First-principles data

1. Ti2RuNiAl2 (space group P-6m2): PBEsol+DMFT electronic heat capacity coefficient γ 12.534 mJ/(mol K²)
2. Cl1 Cu3 S3 Te1 (space group No. 160): r2SCAN vibrational entropy (50 K) 44.8 J/(mol K), vibrational entropy (100 K) 112.0 J/(mol K), vibrational entropy (200 K) 216.8 J/(mol K), vibrational entropy (298 K) 288.0 J/(mol K), vibrational entropy (600 K) 422.4 J/(mol K), vibrational entropy (1000 K) 523.2 J/(mol K)
3. Ti3W(PO4)6 (space group R3): r2SCAN vibrational entropy (50 K) 37 J/(mol K), vibrational entropy (100 K) 133 J/(mol K), vibrational entropy (200 K) 343 J/(mol K), vibrational entropy (298 K) 534 J/(mol K), vibrational entropy (600 K) 979 J/(mol K), vibrational entropy (1000 K) 1370 J/(mol K)
4. Ta (space group No. 113): r2SCAN vibrational entropy (50 K) 4.7 J/(mol K), vibrational entropy (100 K) 14.8 J/(mol K), vibrational entropy (200 K) 29.5 J/(mol K), vibrational entropy (298 K) 38.9 J/(mol K), vibrational entropy (600 K) 56.1 J/(mol K), vibrational entropy (1000 K) 68.7 J/(mol K) [observed: Ta (bcc, Im-3m): standard entropy = 9.9 cal/(mol K)]
5. As1 Ge1 Ni1 Zr1 (space group No. 129), external pressure of 4 GPa: PBEsol+DMFT electronic heat capacity coefficient γ 7.988 mJ/(mol K²)
6. CaNi$_{4}$As$_{3}$ (calcium nickel arsenide) (space group No. 123): r2SCAN energy above hull 48 meV/atom, cohesive energy 4.18 eV/atom, states at Fermi level 0.70 per eV per atom, unenhanced Sommerfeld coefficient 13.28 mJ/(mol K²), density 6.85 g/cm³
7. B2 CoAl (space group Pm-3m): PBEsol mean linear thermal expansion coefficient at 300 K 9.184 10⁻⁶/K, mean Grüneisen parameter at 300 K 1.675, heat capacity at constant pressure at 300 K 43.90 J/(mol K), entropy at 298.15 K 41.92 J/(mol K) [observed: standard entropy = 54.4 J/(mol K) (cubic, 298 K)]
8. intermetallic Ta$_{2}$Co (space group No. 140), (110) in-plane biaxial strain of -1%: PBEsol+DMFT electronic heat capacity coefficient γ 5.775 mJ/(mol K²)
9. intermetallic Fe$_{3}$Rh (space group No. 71): r2SCAN energy above hull 17 meV/atom, cohesive energy 5.01 eV/atom, states at Fermi level 0.38 per eV per atom, unenhanced Sommerfeld coefficient 3.56 mJ/(mol K²), density 8.90 g/cm³
10. As2 Sb3 Sc6 Te1 (space group No. 12): r2SCAN energy above hull 37 meV/atom, cohesive energy 4.63 eV/atom, states at Fermi level 0.23 per eV per atom, unenhanced Sommerfeld coefficient 6.6 mJ/(mol K²), density 5.32 g/cm³, formation energy with spin-orbit coupling -1.311 eV/atom
11. Cd1 In1 P1 Se1 (space group No. 160): PBEsol lowest optical phonon at the zone centre (negative if imaginary) 41.45 cm⁻¹, mean linear thermal expansion coefficient at 300 K 4.821 10⁻⁶/K, mean Grüneisen parameter at 300 K 0.587, heat capacity at constant pressure at 300 K 93.68 J/(mol K), entropy at 298.15 K 149.52 J/(mol K)
12. Ge1 O4 Th1 (space group No. 88): r2SCAN vibrational entropy (50 K) 7.8 J/(mol K), vibrational entropy (100 K) 30.0 J/(mol K), vibrational entropy (200 K) 78.0 J/(mol K), vibrational entropy (298 K) 118.8 J/(mol K), vibrational entropy (600 K) 208.2 J/(mol K), vibrational entropy (1000 K) 280.8 J/(mol K)
13. Rb$_{2}$U$_{2}$O$_{7}$ (rubidium uranium oxide) (space group No. 14): r2SCAN isochoric heat capacity (50 K) 69 J/(mol K), isochoric heat capacity (100 K) 130 J/(mol K), isochoric heat capacity (200 K) 197 J/(mol K), isochoric heat capacity (298 K) 228 J/(mol K), isochoric heat capacity (600 K) 260 J/(mol K), isochoric heat capacity (1000 K) 268 J/(mol K)
14. TlNi2Se2 (space group I4/mmm): r2SCAN energy above hull 39 meV/atom, cohesive energy 3.60 eV/atom, states at Fermi level 0.51 per eV per atom, unenhanced Sommerfeld coefficient 5.95 mJ/(mol K²), density 7.88 g/cm³, formation energy with spin-orbit coupling -0.286 eV/atom [observed: Sommerfeld coefficient = 40 mJ/(mol K²) (roughly, from the heat capacity, on a single crystal)]
15. hexagonal LaCl$_{3}$ (space group No. 176): r2SCAN+rVV10 vibrational entropy (50 K) 13.6 J/(mol K), vibrational entropy (100 K) 46.0 J/(mol K), vibrational entropy (200 K) 100.4 J/(mol K), vibrational entropy (298 K) 137.2 J/(mol K), vibrational entropy (600 K) 204.8 J/(mol K), vibrational entropy (1000 K) 255.6 J/(mol K) [observed: standard entropy = 138 J/(mol K)]
16. Y$_{2}$PtSi$_{3}$ (yttrium platinum silicide) (space group No. 69): r2SCAN energy above hull 0.0 meV/atom, cohesive energy 5.75 eV/atom, states at Fermi level 0.42 per eV per atom, unenhanced Sommerfeld coefficient 6.00 mJ/(mol K²), density 6.49 g/cm³, formation energy with spin-orbit coupling -1.089 eV/atom
17. intermetallic La$_{4}$RhAgAu$_{2}$ (space group No. 166): r2SCAN energy above hull 66 meV/atom, cohesive energy 4.53 eV/atom, states at Fermi level 0.89 per eV per atom, unenhanced Sommerfeld coefficient 16.72 mJ/(mol K²), density 9.27 g/cm³, formation energy with spin-orbit coupling -0.678 eV/atom
18. tungsten-silicon amorphous alloy (64 at.% W and 36 at.% Si): r2SCAN (remark: a learned potential made the glass) vibrational entropy at 300 K 3.73 k_B per atom, zero-point energy 38.6 meV/atom
19. Pd5GaSb (space group P4/mmm): r2SCAN energy above hull 28 meV/atom, cohesive energy 4.19 eV/atom, states at Fermi level 0.15 per eV per atom, unenhanced Sommerfeld coefficient 2.45 mJ/(mol K²), density 10.39 g/cm³, formation energy with spin-orbit coupling -0.486 eV/atom
20. Ni2In-type Co$_{2}$Ge: r2SCAN energy above hull 138 meV/atom, cohesive energy 4.38 eV/atom, states at Fermi level 0.62 per eV per atom, unenhanced Sommerfeld coefficient 4.38 mJ/(mol K²), density 9.16 g/cm³ [observed: density = 8.91 g/cm³ (hexagonal)]
21. Ti8MnCu3 (space group P4/mmm): r2SCAN energy above hull 20 meV/atom, cohesive energy 4.45 eV/atom, states at Fermi level 0.61 per eV per atom, unenhanced Sommerfeld coefficient 17.3 mJ/(mol K²), density 5.62 g/cm³
22. ordered Cd$_{0.25}$Mg$_{0.75}$O (space group No. 65): r2SCAN lowest optical phonon at the zone centre (negative if imaginary) 157.4 cm⁻¹, mean linear thermal expansion coefficient at 300 K 11.24 10⁻⁶/K, mean Grüneisen parameter at 300 K 1.728, heat capacity at constant pressure at 300 K 40.14 J/(mol K), entropy at 298.15 K 35.02 J/(mol K)
23. Mn1 O1 Se6 Y4 (space group No. 186): r2SCAN isochoric heat capacity (50 K) 103 J/(mol K), isochoric heat capacity (100 K) 203 J/(mol K), isochoric heat capacity (200 K) 265 J/(mol K), isochoric heat capacity (298 K) 282 J/(mol K), isochoric heat capacity (600 K) 295 J/(mol K), isochoric heat capacity (1000 K) 298 J/(mol K)
24. C14 Cu$_{2}$Cd: r2SCAN isochoric heat capacity (50 K) 29.4 J/(mol K), isochoric heat capacity (100 K) 54.6 J/(mol K), isochoric heat capacity (200 K) 68.7 J/(mol K), isochoric heat capacity (298 K) 72.0 J/(mol K), isochoric heat capacity (600 K) 74.1 J/(mol K), isochoric heat capacity (1000 K) 74.7 J/(mol K)